1. Sr2GaNbO6 in I4/m: DFT-HSE06 volume 12.2 Å³ per atom
2. CaThH6 in R-3m: DFT-r2SCAN volume 9.9 Å³ per atom
3. Ir4HgP12 in Im-3: DFT-r2SCAN volume 15.7 Å³ per atom
4. MgBe2Ta2N4 in R-3m: r2SCAN+rVV10 volume 8.9 Å³ per atom
5. LiNbVF6 in P42nm: r2SCAN+U volume 12.2 Å³ per atom
6. BiSnTe2 in R-3m: r2SCAN+rVV10 volume 32.0 Å³ per atom
7. YPtGa in Pnma: DFT-r2SCAN volume 19.4 Å³ per atom
8. Lu2ScBi3 in P63/mcm: DFT-r2SCAN volume 29.5 Å³ per atom
9. KVTeO5 in P21/c, no spin: DFT-r2SCAN volume 16.6 Å³ per atom [experiment: KVTeO5 (P21/c): volume = 15.41 Å³/atom (293 K, diffraction)]
10. CaPd2AuBi in P4/nmm: DFT-r2SCAN volume 21.9 Å³ per atom
11. C40 NbSi2 in P6422: DFT (LDA) volume 14.1 Å³ per atom [experiment: volume = 14.60 Å³/atom (diffraction)]
12. α-quartz GeO2 in P3121: DFT-r2SCAN volume 13.6 Å³ per atom [experiment: volume = 13.54 Å³/atom (298 K, diffraction)]
13. LiTe in P42/mcm: DFT-r2SCAN volume 27.6 Å³ per atom
14. LaAl2Ge2 in P-3m1: DFT-PBEsol volume 22.0 Å³ per atom [experiment: volume = 22.43 Å³/atom (diffraction)]
15. dilithium chromate in Cmcm: DFT-r2SCAN volume 10.7 Å³ per atom [experiment: Li2CrO4 (R-3): volume = 12.68 Å³/atom (diffraction)]
16. rock salt magnesium selenide in Fm-3m, -1.5% uniaxial strain along [110]: DFT-PBE volume 21.2 Å³ per atom
17. A15 V3Sn in Pm-3n: DFT-r2SCAN volume 15.0 Å³ per atom [experiment: volume = 14.99 Å³/atom (diffraction)]
18. Ga2AlN3 in P3m1, -1% biaxial strain in the (0001) plane: PET-OMAD-S (machine-learned potential) volume 10.9 Å³ per atom
19. rock salt strontium monoselenide in Fm-3m, +3% biaxial strain in the (001) plane: DFT-PBEsol volume 31.4 Å³ per atom [experiment: unstrained SrSe (Fm-3m): volume = 30.23 Å³/atom (diffraction)]
20. VGeAs in P21/m, no spin: DFT-r2SCAN volume 15.8 Å³ per atom
21. Li2BC3 in Fmmm: DFT-PBE volume 7.2 Å³ per atom
22. La2FeO5 in P21/m: r2SCAN+U volume 15.2 Å³ per atom
23. Na2CaS2 in Pbcn: DFT-r2SCAN volume 25.3 Å³ per atom
24. CsGaSi2O6 in I41/a: r2SCAN+rVV10 volume 15.9 Å³ per atom
25. monoclinic sodium manganese(III) oxide: DFT-PBEsol volume 10.7 Å³ per atom [experiment: volume = 10.70 Å³/atom (diffraction)]
26. RbNbWO6 in P2: DFT-r2SCAN volume 13.8 Å³ per atom
27. ω-titanium, at 3 GPa: PET-OMAD-S (machine-learned potential) volume 16.0 Å³ per atom [experiment: Ti (P63/mmc) at ambient pressure: volume = 17.66 Å³/atom (diffraction)]
28. tetragonal palladium(II) sulfide: DFT-PBE volume 17.7 Å³ per atom [experiment: volume = 17.07 Å³/atom (diffraction)]
29. zinc blende Si0.5Ge0.5: DFT (LDA) volume 21.1 Å³ per atom
30. vanadia in P21: DFT-r2SCAN volume 13.2 Å³ per atom [experiment: V2O5 (Pmmn): volume = 12.80 Å³/atom (292 K, diffraction)]
31. KCu4Se4 in P-3m1: DFT-r2SCAN volume 20.8 Å³ per atom
32. CsAg3Te2 in C2/m: DFT-r2SCAN volume 30.5 Å³ per atom